[DFT-r2SCAN] Ir2Rh [Immm]: lowest optical phonon at the zone centre (negative if imaginary) = 128.6 cm⁻¹, mean linear thermal expansion coefficient at 300 K = 6.809 10⁻⁶/K, mean Grüneisen parameter at 300 K = 2.467, heat capacity at constant pressure at 300 K = 74.40 J/(mol K), entropy at 298.15 K = 102.06 J/(mol K)
[PET-OMAD-S (machine-learned potential)] AlB [R-3m, #166]: lowest optical phonon at the zone centre (negative if imaginary) = 159.0 cm⁻¹, mean linear thermal expansion coefficient at 300 K = 11.72 10⁻⁶/K, thermal expansion coefficient across the c axis at 300 K = 7.771 10⁻⁶/K, thermal expansion coefficient along the c axis at 300 K = 19.61 10⁻⁶/K, mean Grüneisen parameter at 300 K = 1.638, heat capacity at constant pressure at 300 K = 37.14 J/(mol K)
[DFT-r2SCAN] delta1-molybdenum mononitride (MoN): lowest optical phonon at the zone centre (negative if imaginary) = 495.9 cm⁻¹, mean linear thermal expansion coefficient at 300 K = 7.345 10⁻⁶/K, thermal expansion coefficient across the c axis at 300 K = 6.064 10⁻⁶/K, thermal expansion coefficient along the c axis at 300 K = 9.908 10⁻⁶/K, mean Grüneisen parameter at 300 K = 2.408, heat capacity at constant pressure at 300 K = 41.58 J/(mol K)
[PET-OMAD-S (machine-learned potential)] ordered GaP0.6As0.4 [Imm2, #44]: lowest optical phonon at the zone centre (negative if imaginary) = 63.94 cm⁻¹, mean linear thermal expansion coefficient at 300 K = 4.192 10⁻⁶/K, mean Grüneisen parameter at 300 K = 0.512, heat capacity at constant pressure at 300 K = 45.12 J/(mol K), entropy at 298.15 K = 60.04 J/(mol K)
[DFT-PBEsol] tetragonal zirconia (ZrO2), P = 15 GPa: lowest optical phonon at the zone centre (negative if imaginary) = 159.1 cm⁻¹, mean linear thermal expansion coefficient at 300 K = 6.527 10⁻⁶/K, thermal expansion coefficient across the c axis at 300 K = 6.198 10⁻⁶/K, thermal expansion coefficient along the c axis at 300 K = 7.183 10⁻⁶/K, mean Grüneisen parameter at 300 K = 1.779, heat capacity at constant pressure at 300 K = 54.96 J/(mol K) [experiment: ZrO2 (tetragonal (Y-TZP), P42/nmc) at ambient pressure: linear thermal expansion coefficient = 10 10⁻⁶/K (ceramic, yttria-stabilised); ZrO2 (tetragonal, P42/nmc) at ambient pressure: linear thermal expansion coefficient = 10 10⁻⁶/K (ceramic, yttria-stabilised (Y-TZP)), linear thermal expansion coefficient = 11.4 10⁻⁶/K (along c, yttria-stabilised), heat capacity = 51.6 J/(mol K) (ceramic, 298 K)]
[DFT-r2SCAN] In2SnS [I-42d, #122]: lowest optical phonon at the zone centre (negative if imaginary) = 42.52 cm⁻¹, mean linear thermal expansion coefficient at 300 K = 7.359 10⁻⁶/K, mean Grüneisen parameter at 300 K = 0.746, heat capacity at constant pressure at 300 K = 96.00 J/(mol K), entropy at 298.15 K = 166.00 J/(mol K)
[DFT-r2SCAN] AlBNP [Pmc21, #26]: lowest optical phonon at the zone centre (negative if imaginary) = 173.6 cm⁻¹, mean linear thermal expansion coefficient at 300 K = 3.789 10⁻⁶/K, mean Grüneisen parameter at 300 K = 0.852, heat capacity at constant pressure at 300 K = 64.40 J/(mol K), entropy at 298.15 K = 47.60 J/(mol K)
[DFT-r2SCAN] Y2S2Se [Immm, #71]: lowest optical phonon at the zone centre (negative if imaginary) = 65.33 cm⁻¹, mean linear thermal expansion coefficient at 300 K = 7.217 10⁻⁶/K, mean Grüneisen parameter at 300 K = 0.818, heat capacity at constant pressure at 300 K = 116.85 J/(mol K), entropy at 298.15 K = 165.50 J/(mol K)
[DFT-r2SCAN] Zr2RuRh [Fm-3m]: lowest optical phonon at the zone centre (negative if imaginary) = 139.0 cm⁻¹, mean linear thermal expansion coefficient at 300 K = 8.428 10⁻⁶/K, mean Grüneisen parameter at 300 K = 2.007, heat capacity at constant pressure at 300 K = 99.12 J/(mol K), entropy at 298.15 K = 146.12 J/(mol K)
[DFT-PBEsol] MgLaCu2 [P63/mmc, #194]: lowest optical phonon at the zone centre (negative if imaginary) = 58.91 cm⁻¹, mean linear thermal expansion coefficient at 300 K = 16.52 10⁻⁶/K, mean Grüneisen parameter at 300 K = 1.597, heat capacity at constant pressure at 300 K = 100.44 J/(mol K), entropy at 298.15 K = 163.68 J/(mol K)
[DFT-r2SCAN] BeHg3Te4 [I-42m, #121]: lowest optical phonon at the zone centre (negative if imaginary) = 21.92 cm⁻¹, mean linear thermal expansion coefficient at 300 K = 8.414 10⁻⁶/K, mean Grüneisen parameter at 300 K = 0.901, heat capacity at constant pressure at 300 K = 191.12 J/(mol K), entropy at 298.15 K = 377.76 J/(mol K)
[PET-OMAD-S (machine-learned potential)] indium arsenide (InAs) [P42/mnm, #136]: lowest optical phonon at the zone centre (negative if imaginary) = 15.97 cm⁻¹, mean linear thermal expansion coefficient at 300 K = 4.474 10⁻⁶/K, mean Grüneisen parameter at 300 K = 0.492, heat capacity at constant pressure at 300 K = 47.78 J/(mol K), entropy at 298.15 K = 80.20 J/(mol K) [experiment: InAs (F-43m): Grüneisen parameter = 0.54 (298 K), standard entropy = 75.7 J/(mol K) (single crystal, 298 K); InAs (sphalerite, F-43m): heat capacity = 47.8 J/(mol K) (298.2 K); InAs (zincblende, F-43m): linear thermal expansion coefficient = 5.3 10⁻⁶/K]
[PET-OMAD-S (machine-learned potential)] gallium arsenate (GaAsO4) [Cmmm, #65]: lowest optical phonon at the zone centre (negative if imaginary) = 93.23 cm⁻¹, mean linear thermal expansion coefficient at 300 K = 5.506 10⁻⁶/K, mean Grüneisen parameter at 300 K = 0.982, heat capacity at constant pressure at 300 K = 107.34 J/(mol K), entropy at 298.15 K = 96.30 J/(mol K) [experiment: GaAsO4 (P3121): heat capacity = 118.26 J/(mol K) (298 K)]
[DFT-r2SCAN] AuAgS4 [P2/c, #13]: lowest optical phonon at the zone centre (negative if imaginary) = 48.34 cm⁻¹, mean linear thermal expansion coefficient at 300 K = 15.23 10⁻⁶/K, mean Grüneisen parameter at 300 K = 0.981, heat capacity at constant pressure at 300 K = 136.86 J/(mol K), entropy at 298.15 K = 198.96 J/(mol K)
[PET-OMAD-S (machine-learned potential)] rhombohedral silver antimony telluride (AgSbTe2): lowest optical phonon at the zone centre (negative if imaginary) = 76.94 cm⁻¹, mean linear thermal expansion coefficient at 300 K = 26.92 10⁻⁶/K, mean Grüneisen parameter at 300 K = 2.858, heat capacity at constant pressure at 300 K = 105.12 J/(mol K), entropy at 298.15 K = 197.80 J/(mol K) [experiment: AgSbTe2 (Fm-3m): Grüneisen parameter = 2.05, standard entropy = 204.6 J/(mol K) (298 K, EMF); AgSbTe2 (disordered rock salt, Fm-3m): heat capacity = 105 J/(mol K) (ceramic, 295 K, differential scanning calorimetry)]
[PET-OMAD-S (machine-learned potential)] CaPdBi [F-43m]: lowest optical phonon at the zone centre (negative if imaginary) = 112.3 cm⁻¹, mean linear thermal expansion coefficient at 300 K = 15.44 10⁻⁶/K, mean Grüneisen parameter at 300 K = 1.690, heat capacity at constant pressure at 300 K = 74.31 J/(mol K), entropy at 298.15 K = 127.50 J/(mol K)
[PET-OMAD-S (machine-learned potential)] Ba2CaSe3 [P-3m1, #164]: lowest optical phonon at the zone centre (negative if imaginary) = 64.18 cm⁻¹, mean linear thermal expansion coefficient at 300 K = 14.79 10⁻⁶/K, thermal expansion coefficient across the c axis at 300 K = 21.51 10⁻⁶/K, thermal expansion coefficient along the c axis at 300 K = 1.358 10⁻⁶/K, mean Grüneisen parameter at 300 K = 1.445, heat capacity at constant pressure at 300 K = 148.74 J/(mol K)
[DFT-r2SCAN] NbW3 [P4/mmm]: lowest optical phonon at the zone centre (negative if imaginary) = 150.9 cm⁻¹, mean linear thermal expansion coefficient at 300 K = 4.501 10⁻⁶/K, thermal expansion coefficient across the c axis at 300 K = 4.498 10⁻⁶/K, thermal expansion coefficient along the c axis at 300 K = 4.507 10⁻⁶/K, mean Grüneisen parameter at 300 K = 1.584, heat capacity at constant pressure at 300 K = 95.56 J/(mol K)
[DFT-r2SCAN] zirconium ditelluride (ZrTe2) [P21/m, #11]: lowest optical phonon at the zone centre (negative if imaginary) = 66.78 cm⁻¹, mean linear thermal expansion coefficient at 300 K = 10.23 10⁻⁶/K, mean Grüneisen parameter at 300 K = 1.117, heat capacity at constant pressure at 300 K = 73.38 J/(mol K), entropy at 298.15 K = 124.47 J/(mol K) [experiment: ZrTe2 (P-3m1): heat capacity = 74.1 J/(mol K) (298.15 K, low-temperature calorimetry), standard entropy = 124.2 J/(mol K) (298.15 K, low-temperature calorimetry)]
[DFT-PBEsol] V3Ag [Cmmm]: lowest optical phonon at the zone centre (negative if imaginary) = 37.10 cm⁻¹, mean linear thermal expansion coefficient at 300 K = 9.758 10⁻⁶/K, mean Grüneisen parameter at 300 K = 1.789, heat capacity at constant pressure at 300 K = 97.16 J/(mol K), entropy at 298.15 K = 125.44 J/(mol K)
[DFT-PBEsol] Sc3TlC [Pm-3m, #221]: lowest optical phonon at the zone centre (negative if imaginary) = 117.4 cm⁻¹, mean linear thermal expansion coefficient at 300 K = 8.336 10⁻⁶/K, mean Grüneisen parameter at 300 K = 1.339, heat capacity at constant pressure at 300 K = 109.60 J/(mol K), entropy at 298.15 K = 138.50 J/(mol K)
[PET-OMAD-S (machine-learned potential)] copper indium sulfide (CuInS2) [R3m, #160]: lowest optical phonon at the zone centre (negative if imaginary) = 38.18 cm⁻¹, mean linear thermal expansion coefficient at 300 K = 8.319 10⁻⁶/K, thermal expansion coefficient across the c axis at 300 K = 5.967 10⁻⁶/K, thermal expansion coefficient along the c axis at 300 K = 13.02 10⁻⁶/K, mean Grüneisen parameter at 300 K = 0.900, heat capacity at constant pressure at 300 K = 92.64 J/(mol K)
[DFT-r2SCAN] Mo2RhCu [Pmmm, #47]: lowest optical phonon at the zone centre (negative if imaginary) = 116.4 cm⁻¹, mean linear thermal expansion coefficient at 300 K = 8.036 10⁻⁶/K, mean Grüneisen parameter at 300 K = 2.173, heat capacity at constant pressure at 300 K = 97.20 J/(mol K), entropy at 298.15 K = 127.16 J/(mol K)
[DFT-PBEsol] MgCd2Sn [P4/mmm, #123]: lowest optical phonon at the zone centre (negative if imaginary) = 60.60 cm⁻¹, mean linear thermal expansion coefficient at 300 K = 27.00 10⁻⁶/K, mean Grüneisen parameter at 300 K = 2.361, heat capacity at constant pressure at 300 K = 104.32 J/(mol K), entropy at 298.15 K = 192.60 J/(mol K)